Within DFT (r2SCAN), a (120)-oriented MnFe3Al surface in P2_1/c, No. 14 is found to have a surface energy γ of 2.15 J/m2.

Within r2SCAN+rVV10 with HSE06 band edges, a film of Fm-3m Al(100) on I-42d MgGeP2(110) (remark: this method failed a lab check: a barrier's change between two metals on one substrate) is found to have an n-type SBH of 0.727 eV and a p-type SBH of 1.36 eV.

SrMn3P2 in C2/m, No. 12 was studied in hybrid DFT (HSE06), where its calculated band gap equals 0.00 eV.

Ca4LaO(BO3)3 in Cm, No. 8 was studied in DFT (r2SCAN), where its atomic volume equals 12.9 A^3/atom. As measured, it has a volume of 13.01 Å³/atom (diffraction).

Negative charge carriers (e⁻) in PtS4F in P-1, No. 2 was studied in HSE06 + spin-orbit coupling, where its S (300 K, doping 1e+18 cm⁻³) equals -584 uV/K, its S (300 K, doping 1e+19 cm⁻³) equals -388 uV/K, its S (300 K, doping 1e+20 cm⁻³) equals -209 uV/K and its S (300 K, doping 1e+21 cm⁻³) equals -93 uV/K.

Within DFT (r2SCAN), HfNF in P2_1/c, No. 14 (spin-unpolarized) is found to have an atomic volume of 12.4 A^3/atom.

Within DFT (r2SCAN), SrCa3Cu4 in P3m1, No. 156 (uniaxially strained by +1% along [1-100]) is found to have a lattice parameter a of 4.215 Å, a unit-cell parameter c of 14.50 Å, a theoretical density of 3.463 g/cm^3, a mean nearest-neighbour (NN) spacing of 2.741 Å, a minimum first-shell distance around Sr of 3.178 Å and a longest Sr bond length in the first coordination shell of 3.207 Å.

C11H14ClN3O3S in P-1 was studied in r2SCAN+rVV10, where its hole effective mass at 3 degrees from the crystallographic a direction equals 6.8 m_e and its hole mass m_h at 13° off the b-axis equals 22 m_e.

Within DFT (PBEsol), Mg4La4Zn3CdIn4 in P-43m, No. 215 (remark: doubtful: differences from other cells or methods may come from unequal k-meshes, smearings or other settings) is found to have a Voigt–Reuss–Hill shear modulus of 19.48 GPa, a modulus of elasticity (Hill average) of 52.16 GPa, a single-crystal elastic constant C11 of 72.28 GPa, a single-crystal elastic constant C12 of 44.58 GPa and a single-crystal elastic constant C44 of 24.49 GPa.

Within DFT (r2SCAN), Sc11Pd4Ag9 in Cmmm, No. 65 is found to have a calculated band gap of 0.00 eV.

Within hybrid DFT (HSE06), Ga4B3N6P in R3m (on the lattice of Al4B3N6P) is found to have a calculated smallest valence-to-conduction band gap at the same k-point of 2.200 eV.

C5H7BClNO2 in Pc, No. 7 was studied in r2SCAN+rVV10, where its N quadrupolar coupling magnitude equals 0.809 MHz, its highest ν_NQR(N) equals 0.663 MHz, its V_zz(Cl) equals 1.57 ×10²¹ V/m², its asymmetry parameter of the electric field gradient at Cl equals 0.71, its Cl quadrupolar coupling magnitude equals 3.10 MHz and its highest ν_NQR(Cl) equals 1.67 MHz.